Calculated properties

Crystal, Symmetry, System, Functional, Remark, Result, experimental value
W5RuPt4, P4/mmm, -, r2SCAN meta-GGA, -, density of states at the Fermi level 0.56 per eV per atom, -
palladium gold germanide Pd7AuGe, "Imm2, No. 44", -, r2SCAN meta-GGA, -, magnetic moment per atom 0.00 Bohr magnetons per atom, -
paralstonite barium calcium carbonate, -, "substitutional Cl on the O site, on the 6g position, fractional coordinates 0.18, 0.65, 0.18", HSE06 hybrid DFT, -, trap level Et − Ev (+1/-1) 3.19 eV; trap depth Ec − Et (+1/-1) 2.91 eV, -
intermetallic Ti5Nb2Mo5, "C2/m, No. 12", -, r2SCAN meta-GGA, -, shear modulus of elasticity 53.5 GPa; modulus of elasticity 146 GPa; lateral contraction ratio ν 0.37; theoretical density 7.69 g/cc; bulk modulus 181 GPa; A^U 1.0, -
wurtzite ZnO, P63mc, -, PET-OMat-S (machine-learned potential), -, volume 12.4 Å3/atom, "volume 11.90 Å³/atom (298 K, diffraction)"
tellurium dioxide, "Fdd2, No. 43", n-type conduction, HSE06 with spin–orbit coupling, -, thermopower at 600 K for a doping level of 1e+18 cm⁻³ -547 uV/K; thermopower at 600 K for a doping level of 1e+19 cm⁻³ -351 uV/K; thermopower at 600 K for a doping level of 1e+20 cm⁻³ -177 uV/K; thermopower at 600 K for a doping level of 1e+21 cm⁻³ -98 uV/K, -
Th4PS3, "Pm-3m, No. 221", -, r2SCAN meta-GGA, -, compression modulus 121 GPa, -
lanthanum manganese chromium oxide La2MnCrO6, "P-1, No. 2", -, r²SCAN+U, -, stiffness matrix element C45 -1.8 GPa; stiffness matrix element C46 -1.8 GPa; stiffness matrix element C56 5.6 GPa, -
intermetallic Li2IrIn, "F-43m, No. 216", free holes, r²SCAN with spin–orbit coupling, "The undoped crystal's own electrons and holes change the coefficient by 10 μV/K or more up to 10²¹ per cm³ at 300 K, up to 10²¹ at 600 K and up to 10²¹ at 900 K, and the second set's often at heavier doping and lower temperature too. Those values, of which some even have their sign reversed, hang on the overlap, and on giving electrons and holes the same relaxation time. HSE06 gives these bands no gap", thermopower at 900 K for a doping level of 1e+18 cm⁻³ -15 uV/K; thermopower at 900 K for a doping level of 1e+19 cm⁻³ -15 uV/K; thermopower at 900 K for a doping level of 1e+20 cm⁻³ -15 uV/K; thermopower at 900 K for a doping level of 1e+21 cm⁻³ -17 uV/K, -
zirconium rhodium arsenide ZrRh5As, "P4/mmm, No. 123", -, r2SCAN meta-GGA, -, Im ε_inter at ħω = 3 eV 18; Im ε_inter at ħω = 5 eV 12, -
intermetallic MgCuAgGa, "F-43m, No. 216", -, r2SCAN meta-GGA, -, NN Cu–Ga separation 2.72 Å; NN Mg–Ag separation 2.72 Å, -
intermetallic BaCa2Al, "P4/mmm, No. 123", -, r2SCAN meta-GGA, -, "resistivity × MFP, worst axis 169 ×10⁻¹⁶ Ω m²", -
Zn2SnGeN4, "Pmn21, No. 31", -, r²SCAN with spin–orbit coupling, "The undoped crystal's own electrons and holes change the coefficient by 10 μV/K or more up to 10¹⁸ per cm³ at 900 K, and the second set's often at heavier doping and lower temperature too. Those values hang on the gap, and on giving electrons and holes the same relaxation time. r2SCAN usually makes a gap too narrow. HSE06 gives these bands a gap of 1.94 eV", "conductivity-to-relaxation-time ratio (undoped, a direction, 600 K) 0.00026 ×10¹⁸ per Ω m s; conductivity-to-relaxation-time ratio (undoped, a direction, 900 K) 0.013 ×10¹⁸ per Ω m s; intrinsic b-axis conductivity per unit relaxation time (σb/τ) at T = 600 K 0.00019 ×10¹⁸ per Ω m s; intrinsic b-axis conductivity per unit relaxation time (σb/τ) at T = 900 K 0.010 ×10¹⁸ per Ω m s; relaxation-time-normalized electrical conductivity of the undoped crystal parallel to the c axis at 600 K 0.00021 ×10¹⁸ per Ω m s; relaxation-time-normalized electrical conductivity of the undoped crystal parallel to the c axis at 900 K 0.011 ×10¹⁸ per Ω m s", -
copper indium zirconium selenide CuInZrSe3, "P21/m, No. 11", -, HSE06 hybrid DFT, -, calculated band gap 0.65 eV, -
magnesium cobalt boride Mg2Co5B4, "Fmmm, No. 69", -, DFT (PBEsol), -, "mean linear thermal expansion coefficient at 300 K (full QHA, PBEsol) 7.7 10⁻⁶/K; fraction of the positive contribution to thermal expansion canceled by modes with negative Grüneisen parameters at 300 K (PBEsol) 1 %", -
Ba2CaAl2As4, C2/m, "As vacancy, site 4i at 0.47 0 0.25, in the growth that favours it most", r²SCAN+rVV10 with HSE06 band edges, further charges may be stable, formation energy ΔEf with the Fermi level at the center of the bandgap 0.57 eV, -
intermetallic CrNiRuRh, "Pmmm, No. 47", -, r2SCAN meta-GGA, -, 3d-projected electron count per Cr site in the occupied bands 4.9; centre of gravity of the occupied Cr 3d states with respect to the Fermi energy -2.52 eV; 3d-projected electron count per Ni site in the occupied bands 8.7; centre of gravity of the occupied Ni 3d states with respect to the Fermi energy -2.34 eV; 4d-projected electron count per Ru site in the occupied bands 7.2; centre of gravity of the occupied Ru 4d states with respect to the Fermi energy -3.19 eV, -
Hf2Al3C4, P63/mmc, -, r2SCAN meta-GGA, -, smallest principal plasma frequency ħω_p 0.73 eV; intermediate principal plasma energy normalized to the largest 1; solar-weighted absorptance of a planar surface 58 %; visible light transmission (VLT) at 200 nm film thickness 1 %; quasi-static Q_LSPR (−ε1/ε2) at 555 nm 0.00; optical reflectance for 555 nm light 35 %, -
barium mercury iodide BaHgI4, "I41/amd, No. 141", -, r²SCAN+rVV10, -, mean net atomic charge of Ba from Bader analysis 1.52 e; mean net atomic charge of Hg from Bader analysis 0.48 e; mean net atomic charge of I from Bader analysis -0.50 e, -
Y2AgNiO5, P3, -, r²SCAN+U, -, volume 13.3 Å3/atom, -
intermetallic YScPt6, "P4/mmm, No. 123", -, r2SCAN meta-GGA, -, "resistivity × MFP, worst axis 12.8 ×10⁻¹⁶ Ω m²", -
erbium copper germanide ErCuGe, "P63mc, No. 186", -, HSE06 hybrid DFT, -, magnetic moment per atom 1.01 Bohr magnetons per atom, -
intermetallic TaMoNi6, "Pmm2, No. 25", -, r2SCAN meta-GGA, -, plasma frequency ωp 3.22 eV; root-mean-square Fermi velocity 2.66 ×10⁵ m/s; λ × ρ0 14.2 ×10⁻¹⁶ Ω m²; minimum plasma energy ħω_p 2.20 eV; plasma frequency along the direction where it is highest 4.38 eV; resistivity scaling figure of merit ρλ for the best axis 7.77 ×10⁻¹⁶ Ω m², -
Ho4Ni2InGe4, C2/m, -, r2SCAN meta-GGA, -, real part ε1 of the complex permittivity for 633 nm light 5.8; Im(ε) at 633 nm 21, -
(NH4)2VOF4·H2O, "P21/c, No. 14", -, r²SCAN+U+rVV10, -, energy above the ground-state hull 8 meV atom⁻¹; theoretical density 2.05 g/cc, -
strontium arsenide Sr3As4, "Fdd2, No. 43", temperature: 600 K, r²SCAN+rVV10, -, median phonon mean free path for heat conduction 16 nm; median group velocity of heat-carrying phonons 2.1 km s⁻¹; median τph (heat carriers) 6.6 ps, -
GaTeSe2, Pm, -, r²SCAN+rVV10, -, calculated band gap 0.82 eV, -
indium gold antimonide InAu3Sb, "Pmmn, No. 59", -, PET-OMAD-S (machine-learned potential), -, formation energy per atom -0.09 eV atom⁻¹, -
C14H24N2NiO15P4, C2/c, at 0.5 GPa, HSE06 hybrid DFT, -, maximum atom-resolved spin moment 1.718 Bohr magnetons, -
barium magnesium copper phosphide BaMgCu2P2, "P-3m1, No. 164", ε_biax = -1% in the (11-20) plane, DFT (PBEsol), -, frequency of the lowest Γ-point optical mode (negative values denote imaginary frequencies) 74.68 cm⁻¹, -
Pbcn W2C(010)/Pm-3n V3Si(110) junction, -, -, r²SCAN+rVV10, -, ideal work of separation (W_sep) 6.39 J/m2; minimum distance across the interface d_min 1.94 Å; contact potential difference 0.778 eV, -
intermetallic Sr3InGa, "Cmcm, No. 63", -, r2SCAN meta-GGA, -, formation energy per atom -0.38 eV atom⁻¹, -